[r2SCAN+rVV10] rhombohedral HgCd4Se5 (R3m, No. 160): volume = 28.5 Å³/atom
[r2SCAN+rVV10] monolayer GaSe on Nb2CS2: unrelaxed work of separation = 0.267 J/m², spacing = 3.38 Å, work function of the contact = 5.79 eV, change of vacuum level on adding the sheet = -0.291 eV
[HSEsol] orthorhombic Cs2Cd3Te4 (Ibam, No. 72): volume = 37.6 Å³/atom [lab value: volume 37.08 Å³/atom (diffraction)]
[PBEsol+DMFT at 600 K with a fixed double counting, paramagnetic] tetragonal Mn5ZnGa4 (P4/mmm, No. 123): paramagnet's gap by DMFT = 0.0 eV, largest instantaneous local moment along one axis by DMFT = 3.29 μB, paramagnet's largest lasting local moment along one axis by DMFT = 3.03 μB